Simulation summary

KNaLi2S2O8 (P3) by a learned potential, harmonic, on a structure that the potential relaxed and DFT didn't -> ratio of the lowest phonon gap's upper edge to its lower (1 if there is no gap) by a learned potential 1.03, zero-point energy by a learned potential 86.1 meV per atom, vibrational entropy at 298 K by a learned potential 267 J/(mol K)
tetra-auricupride (AuCu), at 9 GPa by PET-OMAD-S (machine-learned potential) -> lowest optical phonon at the zone centre (negative if imaginary) 168.5 cm⁻¹, mean linear thermal expansion coefficient at 300 K 11.99 10⁻⁶/K, mean Grüneisen parameter at 300 K 2.477, heat capacity at constant pressure at 300 K 49.06 J/(mol K), entropy at 298.15 K 75.08 J/(mol K) [observed: AuCu (phase not stated) at ambient pressure: heat capacity = 11.9 cal/(mol K) (298.15 K); Cu0.5Au0.5 (alloy, Fm-3m) at ambient pressure: standard entropy = 41.36 J/(mol K) (298.15 K, calorimetry 20-298 K); AuCu (ordered, face-centred tetragonal, P4/mmm) at ambient pressure: linear thermal expansion coefficient = 13.3 10⁻⁶/K (293 K)]
Li6PbSi (P4/mmm), element: Li by PET-MAD, harmonic (on a structure that the potential relaxed and DFT didn't) -> ratio of the lowest phonon gap's upper edge to its lower (1 if there is no gap) by a learned potential 1, zero-point energy by a learned potential 46.9 meV per atom, vibrational entropy at 298 K by a learned potential 208.8 J/(mol K), harmonic heat capacity at 298 K by a learned potential 173.6 J/(mol K), mean frequency of Li's vibrations by a learned potential 298 cm⁻¹, root-mean-square displacement of Li along one axis at 298 K by a learned potential 0.156 Å
diamond-cubic germanium (Ge) by PBEsol -> mean linear thermal expansion coefficient at 300 K 6.279 10⁻⁶/K, mean Grüneisen parameter at 300 K 0.756, heat capacity at constant pressure at 300 K 23.24 J/(mol K), entropy at 298.15 K 32.39 J/(mol K) [observed: linear thermal expansion coefficient = 6 10⁻⁶/K (diamond cubic, 300 K), Grüneisen parameter = 0.76 (high-temperature value, thermal expansion), heat capacity = 23.3 J/(mol K) (298.15 K, evaluated compilation), standard entropy = 31.1 J/(mol K) (cubic, 298 K)]
La3TiSb5 (P6_3/mcm) by a learned potential, quasi-harmonic to first order, at constant pressure, on a structure that the potential relaxed and DFT didn't -> heat capacity at constant pressure at 300 K by a learned potential 222.3 J/(mol K) [observed: heat capacity = 224 J/(mol K) (single crystal, 300 K, relaxation calorimetry)]
ScZrN2 (P4/mmm), temperature: 300 by self-consistent phonons (a learned potential corrected by PBEsol, on DFT's structure as the potential relaxed it when warm) -> vibrational entropy at 300 K by SCPH in a potential corrected to PBEsol 65.2 J/(mol K), temperature from which it is stable by SCPH in a potential corrected to PBEsol 0.0 K
calcite-type iron borate (FeBO3) by harmonic phonons (r2SCAN+U, with PBE+U's Born charges) -> vibrational entropy at 298 K by r2SCAN+U 64.0 J/(mol K), lowest phonon among the waves that double the cell (negative if imaginary) by r2SCAN+U 148 cm⁻¹, ratio of the lowest phonon gap's upper edge to its lower (1 if there is no gap) by r2SCAN+U 1.21, highest phonon at Γ without the LO shift by r2SCAN+U 1228 cm⁻¹, most imaginary phonon (negative, or 0 if there is none) by r2SCAN+U 0 cm⁻¹, lowest optical phonon at Γ (negative if imaginary) by r2SCAN+U 222 cm⁻¹
KCd4P3 (Cmcm) by PET-MAD, harmonic (on a structure that the potential relaxed and DFT didn't) -> ratio of the lowest phonon gap's upper edge to its lower (1 if there is no gap) by a learned potential 1.06, zero-point energy by a learned potential 25.5 meV per atom, vibrational entropy at 298 K by a learned potential 328.8 J/(mol K), harmonic heat capacity at 298 K by a learned potential 190.4 J/(mol K)
Cd2MgS3 (Imm2) by PBEsol -> lowest optical phonon at the zone centre (negative if imaginary) 54.27 cm⁻¹, mean linear thermal expansion coefficient at 300 K 3.732 10⁻⁶/K, mean Grüneisen parameter at 300 K 0.430, heat capacity at constant pressure at 300 K 136.56 J/(mol K), entropy at 298.15 K 197.16 J/(mol K)
cubic CaAuBi by PET-OMAD-S (machine-learned potential) -> lowest optical phonon at the zone centre (negative if imaginary) 93.56 cm⁻¹, mean linear thermal expansion coefficient at 300 K 17.10 10⁻⁶/K, mean Grüneisen parameter at 300 K 1.850, heat capacity at constant pressure at 300 K 74.85 J/(mol K), entropy at 298.15 K 134.61 J/(mol K)
VW (Pm-3m) by LDA -> mean linear thermal expansion coefficient at 300 K 5.552 10⁻⁶/K, mean Grüneisen parameter at 300 K 1.665, heat capacity at constant pressure at 300 K 46.88 J/(mol K), entropy at 298.15 K 56.52 J/(mol K)
α-cristobalite silica (SiO2) by PBEsol -> lowest optical phonon at the zone centre (negative if imaginary) 45.13 cm⁻¹, mean linear thermal expansion coefficient at 300 K 28.28 10⁻⁶/K, thermal expansion coefficient across the c axis at 300 K 21.59 10⁻⁶/K, mean Grüneisen parameter at 300 K 0.628, heat capacity at constant pressure at 300 K 46.11 J/(mol K), entropy at 298.15 K 47.31 J/(mol K) [observed: linear thermal expansion coefficient = 12.5 10⁻⁶/K (α-cristobalite, 293 to 373 K), heat capacity = 45 J/(mol K) (low cristobalite, 298 K), standard entropy = 10.2 cal/(mol K) (α cristobalite, 298 K); SiO2 (quartz, P3121): Grüneisen parameter = 0.667]